Simulation summary

We ran HSE06@PBE on β-Li$_{3}$Sb (-0.5% uniaxial deformation along [111]) and found that its calculated min. direct gap is 3.053 eV. Experiment gives Li3Sb (Fm-3m) a smallest direct gap of 3.1 eV (film, optical).

We ran HSE06@PBE on CdS (P63mc) (on the lattice of CdSe) and found that its calculated min. direct gap is 1.765 eV. Experiment gives unstrained CdS (P63mc) a band gap of 2.42 eV.